zinc-blende BP (F-43m): theory against experiment

Young's modulus
- calculated, BLYP: 351 GPa
- calculated, optB86b-vdW: 364 GPa
- calculated, HSE06: 394 GPa
- calculated, PET-OMAD-S+D3(BJ) (machine-learned potential): 321.9 GPa
- calculated, MACE-MPA-0 (machine-learned potential): 234.7 GPa
- calculated, GFN1-xTB (tight binding): 317.3 GPa
- calculated, PBE+D3(BJ): 381.2 GPa
- calculated, r2SCAN: 388 GPa
- calculated, PBEsol: 371.1 GPa
- calculated, LDA: 383 GPa
- calculated, SevenNet-0 (machine-learned potential): 184.9 GPa
- calculated, PBE0: 395 GPa
- calculated, PBE: 364.6 GPa
- calculated, LAK: 399 GPa
- experiment: 324 GPa
- experiment: 362 GPa (polycrystal, nanoindentation)

Static dielectric constant
- calculated, r2SCAN: 8.826
- calculated, r²SCAN0: 8.2
- calculated, r²SCAN+D3(BJ)-ATM: 8.831
- calculated, HSE06+D3: 8.46
- calculated, HSEsol: 8.5
- calculated, HSE06: 8.4
- calculated, r²SCANh: 8.5
- calculated, r²SCAN+D4: 8.83
- calculated, PBE0: 8.34
- calculated, PBE: 9.257
- calculated, revPBE+D3: 9.29
- calculated, PBE+D3(BJ): 9.308
- calculated, PBEsol: 9.432
- calculated, LDA: 9.34
- experiment: 11

C11
- calculated, PET-OMat-S+D3(BJ) (machine-learned potential): 330 GPa
- calculated, PBE: 339.7 GPa
- calculated, HSEsol: 371 GPa
- calculated, PBEsol: 346.1 GPa
- calculated, PBE0: 368 GPa
- calculated, SevenNet-l3i5 (machine-learned potential): 189.6 GPa
- calculated, RPBE: 330 GPa
- calculated, WC: 347.3 GPa
- calculated, r2SCAN: 361 GPa
- calculated, optB88-vdW: 339 GPa
- calculated, rev-vdW-DF2: 340.2 GPa
- calculated, BLYP: 328 GPa
- calculated, LDA: 357.1 GPa
- calculated, PET-OMat-S (machine-learned potential): 317.1 GPa
- experiment: 315 GPa (cubic, single crystal, 298 K)
- experiment: 354 GPa (single crystal, picosecond interferometry at room temperature)

Thermal expansion at 300 K
- calculated, PBEsol, quasi-harmonic to first order: 3 10⁻⁶/K
- calculated, r2SCAN: 3.1 10⁻⁶/K
- calculated, LDA: 2.819 10⁻⁶/K
- calculated, PBE: 3.107 10⁻⁶/K
- calculated, PET-OMAD-S (machine-learned potential): 2.808 10⁻⁶/K
- calculated, r²SCAN, quasi-harmonic to first order: 3.1 10⁻⁶/K
- calculated, PBEsol: 2.867 10⁻⁶/K
- calculated, PBEsol, fully quasi-harmonic: 3 10⁻⁶/K
- experiment: 3.65 10⁻⁶/K (zincblende)
- experiment: 2.9 10⁻⁶/K (300 K)
- experiment: 3.2 10⁻⁶/K (zinc blende, 300 K, single-crystal XRD plus neutron powder diffraction)

Bulk modulus
- calculated, r²SCAN+D4: 172 GPa
- calculated, vdW-DF3-opt2: 165 GPa
- calculated, HSE06: 174 GPa
- calculated, LAK: 167 GPa
- calculated, revPBE+D3: 164.2 GPa
- calculated, PBE: 161.8 GPa
- calculated, r2SCAN: 169 GPa
- calculated, rev-vdW-DF2: 164 GPa
- calculated, vdW-DF2: 147 GPa
- calculated, PBEsol: 169.2 GPa
- calculated, LDA: 174.5 GPa
- calculated, PBE+D3: 166.3 GPa
- calculated, PET-OMat-S (machine-learned potential): 151.1 GPa
- calculated, r²SCAN+D3: 173 GPa
- experiment: 173 GPa

Heat capacity at 300 K
- calculated, PBEsol, quasi-harmonic to first order, at constant pressure: 29.6 J/(K mol BP)
- calculated, r2SCAN: 28.98 J/(K mol BP)
- calculated, PBE: 29.68 J/(K mol BP)
- calculated, LDA: 29 J/(K mol BP)
- calculated, r²SCAN, quasi-harmonic to first order, at constant pressure, with the electrons' part, if any: 29.2 J/(K mol BP)
- calculated, PET-OMAD-S (machine-learned potential): 30.26 J/(K mol BP)
- calculated, PBEsol: 29.38 J/(K mol BP)
- experiment: 29.6 J/(mol K) (heat capacity, cubic)
- experiment: 31.34 J/(mol K) (heat capacity, 300 K, handbook value)